According to LDA, AlAg (P63/mmc, no. 194) has a volume of 16 Å³/atom. As measured, AlAg (R-3m) has a volume of 17.18 Å³/atom (diffraction).
At the PBEsol level, PdTe2 (palladium ditelluride) (P-3m1, no. 164) (uniaxial strain ε = -4.5% along [11-20]) shows a phonon-limited resistivity at 300 K of 17 μΩ cm. In experiments on unstrained PdTe2 (P-3m1), the resistivity is 23 μΩ cm (single crystal, 295 K, electrical transport).
At the LDA level, D022 TiAl3 (I4/mmm) (+1.5% biaxial strain in the (001) plane) shows a lowest optical phonon at the zone centre (negative if imaginary) of 200.2 cm⁻¹.
According to PET-MAD-S 1.6 (machine-learned potential), CrB-type nickel monoboride has a volume of 8 Å³/atom. In the lab, NiB (Cmcm) shows a volume of 8.02 Å³/atom (diffraction).
At the r2SCAN level, CdRh (Pm-3m, no. 221) shows a formation energy of -0.1 eV/atom.
At the r2SCAN level, scheelite-type W2YbNaO8 (I-4, no. 82) shows a formation energy of -2.6 eV/atom.
According to r2SCAN+rVV10, PtPdCsSe3 (C2/m, no. 12) has a formation energy of -0.7 eV/atom.
At the r2SCAN+rVV10 level, Cu2BaO4 (Cmmm, no. 65) shows a calculated least direct gap of 1.25 eV.
According to PBEsol, Nb2W3 (R-3m, no. 166) has a lowest optical phonon at the zone centre (negative if imaginary) of 153.3 cm⁻¹, a resistivity from phonons at 300 K (in the basal plane) of 4.806 μΩ cm, a resistivity from phonons at 300 K (along c) of 5.126 μΩ cm, an electron-phonon coupling constant λ of 0.221 and an electrons' mean free path at 300 K of 19.68 nm.
At the PET-OMat-S (machine-learned potential) level, NbVN2 (Cmc21, no. 36) shows a volume of 10 Å³/atom.
According to LDA, the (10-10) surface of Ti2CrN3 (P-3m1) (10.3 Å film) has a density of states within about 0.2 eV of the Fermi level of 0.463 states/eV per atom, a spin polarisation near the Fermi level of 12.55 % and a largest spin moment on one atom of 1.828 μB.
According to PBE+D3(BJ), a 2D sheet of TaSe2 (tantalum diselenide) (P63/mmc, no. 194) (3-layer stack) has a cleavage energy of 0.6 J/m2.